crystal, symmetry, functional, result, measured
antifluorite dipotassium polonide, -, r²SCAN+rVV10, mean net atomic charge of K from Bader analysis 0.77 e; mean net atomic charge of Po from Bader analysis -1.53 e, -
dolomite-type barium titanium borate, -, r²SCAN+rVV10, formation enthalpy -3.10 eV/atom, -
Ni4RhPt, P4/mmm, r²SCAN, magnitude of the Ni spin magnetic moment with spin-orbit coupling 0.88 μB; magnitude of the Rh spin magnetic moment with spin-orbit coupling 0.87 μB; magnitude of the Pt spin magnetic moment with spin-orbit coupling 0.27 μB; total ms (with SOC) 4.34 μB per formula unit, -
CaFeGe2O6, C2/c, HSE, highest Fe on-site moment magnitude within atom-centered spheres 3.49 μB, "ordered moment 4.4 μB (for Fe, 4 K, neutron powder diffraction)"
Ti2MnFeIr2Ga2, "P-4m2, tetragonal", r²SCAN with spin–orbit coupling, local orbital moment on Ti for spin quantisation along the c axis -0.006 μB, -
RbTl2ZrI8, "P-1, triclinic", r²SCAN+rVV10, electronic DOS at the Fermi energy 0.041 per eV per atom, -
Fe4OF7, "P21, monoclinic", r²SCAN+U, "m*h,a 10 mₑ", -
Y5MgIn6, "Immm, orthorhombic", r²SCAN, colour parameter L* 79; CIE 1976 a* coordinate -1; b* value -1; C*ab 2, -